Simulation summary

Within B1WC, GdScO3 (#62) (uniaxial strain ∥ [100]: +3%) is found to have a net spin moment of 1.40 μ_B/atom. Within r2SCAN, Sm2(SeO3)3 (#2) is found to have a volume per atom of 15.1 Å³ per atom. Within r2SCAN, CaGa4O7 (#31) is found to have an avg. Bader charge (Ca) of 1.68 e, an avg. Bader charge (Ga) of 1.92 e and an avg. Bader charge (O) of -1.34 e. MgPt2Al (#123) was studied in PBEsol (remark: without LO-TO splitting), where its highest-frequency Γ mode without LO–TO splitting equals 357 cm⁻¹. Experimentally, Zn2GeO4 (R-3) has a volume of 13.41 Å³/atom (diffraction). Within PET-OMat-S (machine-learned potential), Zn2GeO4 (#122) is found to have a volume per atom of 12.6 Å³ per atom. Within r2SCAN, CaZnO2 (#11) (pressurized to 2 GPa) is found to have a density of 4.571 g/cm^3, a mean nearest-neighbour distance of 2.013 Å and a mean Zn-site bond distance (CN = 2) of 1.990 Å. Y3Ru2Rh (#65) was studied in r2SCAN, where its electronic DOS at the Fermi energy equals 0.53 per eV per atom. Within HSE06, CdZn2S3 (#9) is found to have an optical permittivity ε_opt of 5.18, an optical refractive index of 2.28, a birefringence magnitude of 0.013, a below-gap reflectance of 0.152 and an electronic polarizability αe of 17.8 Å³ per formula unit. Within r²SCAN+rVV10, CaC2O4·3H2O (#2) is found to have a hole mass mh at 13 degrees from [01−1] of 12 m_0 and a hole mass mh at 19 degrees from [011] of 28 m_0. Mg4CdTe5 (P3m1) (at 300 K) was studied in r²SCAN+rVV10, where its Λ_median of heat-carrying phonons equals 68 nm, its median speed of heat-carrying phonons equals 1.5 km s⁻¹ and its median lifetime of heat-carrying phonons equals 42 ps. Within r2SCAN, Ni2AlZr2N5 (#7) is found to have a calculated Eg (direct) of 0.77 eV. Within r2SCAN, CaAg2SnTe4 (#121) is found to have a ΔHf of -0.53 eV per atom.